composition	unit cell volume (experimental)
CeSiOs (P4/nmm, Z = 2, diffraction)	120.1 Å³, or 20.02 Å³ per atom
CuCrO2 (R-3m, hexagonal axes, Z = 3, powder, 295 K, XRD)	130.5 Å³, or 10.88 Å³ per atom
PuSi2 (α-ThSi2 type, I41/amd, 12 atoms per cell)	215.9 Å³, or 17.99 Å³ per atom
PbTiO3 (cubic perovskite, Pm-3m, 5 atoms per cell)	62.1 Å³, or 12.42 Å³ per atom
KCl (sylvine, Fm-3m, 8 atoms per cell)	248.3 Å³, or 31.03 Å³ per atom
Np3Se5 (Pnma, Z = 4, 100 K, diffraction)	795.9 Å³, or 24.87 Å³ per atom
Pb (fcc, Fm-3m, 4 atoms per cell, polycrystal, phase in warm-pressed Si-Pb(-Bi) compact, X-ray diffraction)	121.5 Å³, or 30.38 Å³ per atom
BeF2 (P3121, Z = 3, 100 K, diffraction)	100.9 Å³, or 11.21 Å³ per atom
WSe2 (hexagonal, P63/mmc, Z = 2)	120.9 Å³, or 20.16 Å³ per atom
NbC (NaCl type, Fm-3m, Z = 4)	87.53 Å³, or 10.94 Å³ per atom
Fe (bcc, Im-3m, 2 atoms per cell, 293 K, high-purity iron)	23.54 Å³, or 11.77 Å³ per atom
NpSeO5 (P21/m, Z = 2, 296 K, diffraction)	211 Å³, or 15.07 Å³ per atom
K5As2Au (P63/mmc, Z = 2, single crystal, single-crystal X-ray diffraction)	546.4 Å³, or 34.15 Å³ per atom
LaH18C3S3O18F9 (P63/m, Z = 2, diffraction)	1262 Å³, or 12.13 Å³ per atom
Sr (ccp, Fm-3m, 4 atoms per cell, 298 K, average of several determinations, X-ray diffraction)	225.4 Å³, or 56.36 Å³ per atom
CuRh2Se4 (cubic spinel, Fd-3m, Z = 8, 300 K, powder XRD)	1081 Å³, or 19.31 Å³ per atom